{"compound": "diamond-cubic germanium (Ge)", "method": "PET-OMAD-S (machine-learned potential)", "linear CTE α_avg (300 K) [ppm/°C]": 5.968, "mode-averaged Grüneisen parameter at T = 300 K": 0.671, "Cp(300 K) [J/(mol K)]": 23.27, "entropy S at T = 298.15 K [J/(mol K)]": 32.93, "lab value": "linear thermal expansion coefficient 5.8 10⁻⁶/K (diamond), Grüneisen parameter 0.8 (thermal Grüneisen parameter), heat capacity 23.347 J/(mol K) (diamond structure, 298.15 K), standard entropy 31.1 J/(mol K) (298.15 K, evaluated compilation)"}
{"compound": "manganese silicide (MnSi)", "space_group": "Pm-3m", "method": "DFT (LDA)", "linear CTE α_avg (300 K) [ppm/°C]": 10.06, "mode-averaged Grüneisen parameter at T = 300 K": 2.225, "Cp(300 K) [J/(mol K)]": 45.12, "entropy S at T = 298.15 K [J/(mol K)]": 44.58, "lab value": "MnSi (P213): heat capacity 45.93 J/(mol K) (298.15 K), standard entropy 46.5 J/(mol K) (298 K)"}
{"compound": "CsCl-type ScPt", "method": "PET-OMAD-S (machine-learned potential)", "linear CTE α_avg (300 K) [ppm/°C]": 14.96, "mode-averaged Grüneisen parameter at T = 300 K": 2.688, "Cp(300 K) [J/(mol K)]": 49.46, "entropy S at T = 298.15 K [J/(mol K)]": 85.44}
{"compound": "3C-carborundum (SiC)", "method": "DFT (PBEsol)", "linear CTE α_avg (300 K) [ppm/°C]": 2.344, "mode-averaged Grüneisen parameter at T = 300 K": 0.712, "Cp(300 K) [J/(mol K)]": 27.30, "entropy S at T = 298.15 K [J/(mol K)]": 17.028, "lab value": "linear thermal expansion coefficient 4 10⁻⁶/K (cubic, single crystal, whisker), heat capacity 26.8 J/(mol K) (β (3C), single crystal), standard entropy 16.61 J/(mol K) (β, cubic, 298 K); SiC (phase not stated): Grüneisen parameter 0.76 (high-temperature value, thermal expansion)"}
{"compound": "beryllium telluride (BeTe)", "space_group": "F-43m", "method": "DFT (PBEsol)", "linear CTE α_avg (300 K) [ppm/°C]": 7.255, "mode-averaged Grüneisen parameter at T = 300 K": 0.852, "Cp(300 K) [J/(mol K)]": 41.28, "entropy S at T = 298.15 K [J/(mol K)]": 52.86, "lab value": "linear thermal expansion coefficient 7.66 10⁻⁶/K (300 K, handbook value)"}
{"compound": "PbSn3Te4", "space_group": "Cmmm", "method": "DFT (PBEsol)", "linear CTE α_avg (300 K) [ppm/°C]": 19.06, "mode-averaged Grüneisen parameter at T = 300 K": 2.071, "Cp(300 K) [J/(mol K)]": 204.08, "entropy S at T = 298.15 K [J/(mol K)]": 410.72}
{"compound": "cubic antiperovskite Ca3NBi", "method": "PET-OMAD-S (machine-learned potential)", "linear CTE α_avg (300 K) [ppm/°C]": 15.60, "mode-averaged Grüneisen parameter at T = 300 K": 1.615, "Cp(300 K) [J/(mol K)]": 116.70, "entropy S at T = 298.15 K [J/(mol K)]": 160.60}
{"compound": "Y2O3", "space_group": "R-3c", "method": "DFT (PBEsol)", "linear CTE α_avg (300 K) [ppm/°C]": 6.206, "mode-averaged Grüneisen parameter at T = 300 K": 1.109, "Cp(300 K) [J/(mol K)]": 102.80, "entropy S at T = 298.15 K [J/(mol K)]": 103.40, "lab value": "Y2O3 (Ia-3): linear thermal expansion coefficient 7.2 10⁻⁶/K (293 to 1273 K), heat capacity 99.27 J/(mol K); Y2O3 (bcc, Ia-3): Grüneisen parameter 1.09 (high-temperature limit, thermal expansion data); Y2O3 (cubic, Ia-3): standard entropy 99 J/(mol K) (298 K)"}
{"compound": "ordered Ba0.5Ca0.5WO4", "space_group": "I-4", "method": "DFT (r2SCAN)", "linear CTE α_avg (300 K) [ppm/°C]": 13.60, "mode-averaged Grüneisen parameter at T = 300 K": 1.358, "Cp(300 K) [J/(mol K)]": 116.70, "entropy S at T = 298.15 K [J/(mol K)]": 143.58}
{"compound": "tetragonal zircon bismuth orthovanadate (BiVO4)", "space_group": "I41/amd", "method": "PET-OMAD-S (machine-learned potential)", "linear CTE α_avg (300 K) [ppm/°C]": 8.391, "α⊥c(300 K) [ppm/°C]": 6.230, "linear thermal expansion coefficient parallel to the c axis at 300 K [ppm/°C]": 12.71, "mode-averaged Grüneisen parameter at T = 300 K": 1.256, "Cp(300 K) [J/(mol K)]": 118.14, "entropy S at T = 298.15 K [J/(mol K)]": 145.92, "lab value": "BiVO4 (monoclinic, C2/c): linear thermal expansion coefficient 4.664 10⁻⁶/K (ceramic, 298 to 508 K, dilatometry)"}
{"compound": "zincblende indium(III) phosphide (InP)", "method": "DFT (r2SCAN)", "linear CTE α_avg (300 K) [ppm/°C]": 4.734, "mode-averaged Grüneisen parameter at T = 300 K": 0.667, "Cp(300 K) [J/(mol K)]": 45.24, "entropy S at T = 298.15 K [J/(mol K)]": 63.20, "lab value": "linear thermal expansion coefficient 4.5 10⁻⁶/K (300 K), Grüneisen parameter 0.6 (high-temperature value, thermal expansion), heat capacity 45.44 J/(mol K) (cubic), standard entropy 59.8 J/(mol K) (298 K)"}
{"compound": "HfTiO4", "space_group": "I41/amd", "method": "PET-OMAD-S (machine-learned potential)", "linear CTE α_avg (300 K) [ppm/°C]": 3.494, "mode-averaged Grüneisen parameter at T = 300 K": 0.807, "Cp(300 K) [J/(mol K)]": 113.22, "entropy S at T = 298.15 K [J/(mol K)]": 121.26}
{"compound": "Cu5PdSn2", "space_group": "I4/mmm", "method": "DFT (PBEsol)", "linear CTE α_avg (300 K) [ppm/°C]": 17.82, "mode-averaged Grüneisen parameter at T = 300 K": 2.613, "Cp(300 K) [J/(mol K)]": 202.48, "entropy S at T = 298.15 K [J/(mol K)]": 313.12}
{"compound": "CuAl", "space_group": "Pmma", "method": "DFT (r2SCAN)", "linear CTE α_avg (300 K) [ppm/°C]": 14.85, "mode-averaged Grüneisen parameter at T = 300 K": 2.000, "Cp(300 K) [J/(mol K)]": 46.86, "entropy S at T = 298.15 K [J/(mol K)]": 56.50, "lab value": "CuAl (body-centred orthorhombic): linear thermal expansion coefficient 11.9 10⁻⁶/K; CuAl (C2/m): heat capacity 48.2 J/(mol K) (298 K)"}
{"compound": "Heusler HfPd2Al", "space_group": "Fm-3m", "method": "DFT (PBEsol)", "linear CTE α_avg (300 K) [ppm/°C]": 11.81, "mode-averaged Grüneisen parameter at T = 300 K": 2.449, "Cp(300 K) [J/(mol K)]": 99.56, "entropy S at T = 298.15 K [J/(mol K)]": 164.72, "lab value": "linear thermal expansion coefficient 14 10⁻⁶/K (cubic Heusler, 293 to 723 K, high-temperature powder x-ray diffraction)"}
{"compound": "wurtzite gallium(III) nitride (GaN)", "space_group": "P63mc", "method": "DFT (PBEsol)", "linear CTE α_avg (300 K) [ppm/°C]": 3.737, "mode-averaged Grüneisen parameter at T = 300 K": 0.814, "Cp(300 K) [J/(mol K)]": 35.64, "entropy S at T = 298.15 K [J/(mol K)]": 33.00, "lab value": "linear thermal expansion coefficient 5.59 10⁻⁶/K (hexagonal), heat capacity 36 J/(mol K), standard entropy 36.5 J/(mol K) (powder, 298 K, heat-capacity calorimetry)"}
{"compound": "gold (Au)", "space_group": "Fm-3m", "method": "PET-OMAD-S (machine-learned potential)", "linear CTE α_avg (300 K) [ppm/°C]": 16.82, "mode-averaged Grüneisen parameter at T = 300 K": 3.373, "Cp(300 K) [J/(mol K)]": 25.78, "entropy S at T = 298.15 K [J/(mol K)]": 48.52, "lab value": "linear thermal expansion coefficient 14.2 10⁻⁶/K (at STP), Grüneisen parameter 3.1 (close-packed), heat capacity 25.4 J/(mol K) (bulk), standard entropy 47.4 J/(mol K) (fcc, 298.15 K)"}
{"compound": "B2 PdAl", "space_group": "Pm-3m", "method": "PET-OMAD-S (machine-learned potential)", "linear CTE α_avg (300 K) [ppm/°C]": 14.35, "mode-averaged Grüneisen parameter at T = 300 K": 2.421, "Cp(300 K) [J/(mol K)]": 47.74, "entropy S at T = 298.15 K [J/(mol K)]": 65.24}
{"compound": "cubic strontium difluoride (SrF2)", "method": "DFT (PBEsol)", "linear CTE α_avg (300 K) [ppm/°C]": 17.67, "mode-averaged Grüneisen parameter at T = 300 K": 1.664, "Cp(300 K) [J/(mol K)]": 69.75, "entropy S at T = 298.15 K [J/(mol K)]": 81.87, "lab value": "linear thermal expansion coefficient 18.4 10⁻⁶/K (fluorite, 300 K), Grüneisen parameter 1.604 (fluorite, 300 K), heat capacity 69.9 J/(mol K) (polycrystal, cast), standard entropy 82.13 J/(mol K) (298 K)"}
{"compound": "chalcopyrite magnesium silicon diphosphide (MgSiP2)", "method": "DFT (PBEsol)", "linear CTE α_avg (300 K) [ppm/°C]": 1.672, "mode-averaged Grüneisen parameter at T = 300 K": 0.221, "Cp(300 K) [J/(mol K)]": 83.44, "entropy S at T = 298.15 K [J/(mol K)]": 92.04}
{"compound": "chalcopyrite magnesium germanium diarsenide (MgGeAs2)", "method": "DFT (PBEsol)", "linear CTE α_avg (300 K) [ppm/°C]": 3.653, "mode-averaged Grüneisen parameter at T = 300 K": 0.400, "Cp(300 K) [J/(mol K)]": 92.40, "entropy S at T = 298.15 K [J/(mol K)]": 133.36}
{"compound": "BaSr2Si6", "space_group": "R-3", "method": "DFT (r2SCAN)", "linear CTE α_avg (300 K) [ppm/°C]": 10.37, "mode-averaged Grüneisen parameter at T = 300 K": 1.130, "Cp(300 K) [J/(mol K)]": 206.01, "entropy S at T = 298.15 K [J/(mol K)]": 265.05}
{"compound": "Al2H5F", "space_group": "C2", "method": "DFT (r2SCAN)", "linear CTE α_avg (300 K) [ppm/°C]": 12.09, "mode-averaged Grüneisen parameter at T = 300 K": 0.595, "Cp(300 K) [J/(mol K)]": 88.08, "entropy S at T = 298.15 K [J/(mol K)]": 70.008}
{"compound": "B2 RhMg", "method": "PET-OMAD-S (machine-learned potential)", "linear CTE α_avg (300 K) [ppm/°C]": 12.56, "mode-averaged Grüneisen parameter at T = 300 K": 1.777, "Cp(300 K) [J/(mol K)]": 46.36, "entropy S at T = 298.15 K [J/(mol K)]": 58.60}
{"compound": "ZrS2", "space_group": "Fd-3m", "method": "DFT (r2SCAN)", "linear CTE α_avg (300 K) [ppm/°C]": 9.963, "mode-averaged Grüneisen parameter at T = 300 K": 0.845, "Cp(300 K) [J/(mol K)]": 68.16, "entropy S at T = 298.15 K [J/(mol K)]": 85.08, "lab value": "ZrS2 (P-3m1): linear thermal expansion coefficient 11.7 10⁻⁶/K (300 to 1273 K), heat capacity 68.8 J/(mol K) (298 K), standard entropy 18.7 cal/(mol K) (298 K)"}
{"compound": "stannite-type Cu2HgSiTe4", "method": "DFT (PBEsol)", "linear CTE α_avg (300 K) [ppm/°C]": 7.843, "mode-averaged Grüneisen parameter at T = 300 K": 0.924, "Cp(300 K) [J/(mol K)]": 191.36, "entropy S at T = 298.15 K [J/(mol K)]": 333.52}
{"compound": "ordered Ba0.5Sr0.5", "space_group": "Pm-3m", "method": "DFT (r2SCAN)", "linear CTE α_avg (300 K) [ppm/°C]": 21.51, "mode-averaged Grüneisen parameter at T = 300 K": 0.890, "Cp(300 K) [J/(mol K)]": 26.26, "entropy S at T = 298.15 K [J/(mol K)]": 59.90}
{"compound": "zirconium monogermanide (ZrGe)", "space_group": "Fm-3m", "method": "DFT (PBEsol)", "linear CTE α_avg (300 K) [ppm/°C]": 7.727, "mode-averaged Grüneisen parameter at T = 300 K": 1.417, "Cp(300 K) [J/(mol K)]": 47.46, "entropy S at T = 298.15 K [J/(mol K)]": 61.76}
{"compound": "thortveitite (Sc2Si2O7)", "space_group": "C2/m", "method": "DFT (PBEsol)", "linear CTE α_avg (300 K) [ppm/°C]": 1.989, "mode-averaged Grüneisen parameter at T = 300 K": 0.405, "Cp(300 K) [J/(mol K)]": 185.0, "entropy S at T = 298.15 K [J/(mol K)]": 165.0, "lab value": "linear thermal expansion coefficient 5.37 10⁻⁶/K (ceramic, 298 to 1723 K)"}
{"compound": "HfPdSi", "space_group": "Pnma", "method": "DFT (PBEsol)", "linear CTE α_avg (300 K) [ppm/°C]": 7.910, "mode-averaged Grüneisen parameter at T = 300 K": 1.847, "Cp(300 K) [J/(mol K)]": 68.82, "entropy S at T = 298.15 K [J/(mol K)]": 89.28}
{"compound": "rutile stannic oxide (SnO2)", "method": "DFT (PBEsol)", "linear CTE α_avg (300 K) [ppm/°C]": 3.558, "mode-averaged Grüneisen parameter at T = 300 K": 0.779, "Cp(300 K) [J/(mol K)]": 56.58, "entropy S at T = 298.15 K [J/(mol K)]": 54.99, "lab value": "linear thermal expansion coefficient 4.19 10⁻⁶/K (tetragonal, 298 to 1273 K), Grüneisen parameter 0.88, heat capacity 52.59 J/(mol K) (cassiterite, 298 K), standard entropy 49 J/(mol K) (tetragonal, 298.15 K)"}
{"compound": "AlN", "space_group": "F-43m", "method": "PET-OMAD-S (machine-learned potential)", "linear CTE α_avg (300 K) [ppm/°C]": 3.193, "mode-averaged Grüneisen parameter at T = 300 K": 0.764, "Cp(300 K) [J/(mol K)]": 30.90, "entropy S at T = 298.15 K [J/(mol K)]": 21.14, "lab value": "AlN (P63mc): linear thermal expansion coefficient 4.6 10⁻⁶/K (ceramic, 98% AlN), heat capacity 30.6 J/(mol K) (ceramic), standard entropy 20.8 J/(mol K) (298 K)"}